Simulation summary

Task: estimate the DFT (r2SCAN) result for electron self-trapping in KSnO(PO4) (Pna21).
Answer: polaron binding energy 0.40 eV, energy level below the conduction band minimum 2.12 eV and lattice deformation energy 1.72 eV

Task: estimate the GFN1-xTB (tight binding) result for SiGe9 (I-4m2) (-0.8% uniaxial strain along [110]).
Answer: lowest optical-branch frequency at the BZ center (negative for an imaginary mode) 49.74 cm^-1

Q: What does DFT (r2SCAN) give for Sc2Ru5GaB2 (P4/mbm)?
A: The unscreened free-carrier plasma energy ħω_p is 3.77 eV, the unscreened plasma energy (minimum over polarisation directions) is 2.31 eV, the lowest plasmon energy ħω_pl is 21.70 eV, the plasmonic quality factor −ε1/ε2 at 633 nm is 0.02, the solar absorptance of an opaque sample is 43 % and the VLT (10 nm film) is 38 %.

Task: estimate the vdW-DF-cx result for B1 LaN.
Answer: cell volume per atom 18.2 Å³ per atom
Measurements on LaN (Fm-3m) find a volume of 18.62 Å³/atom (diffraction).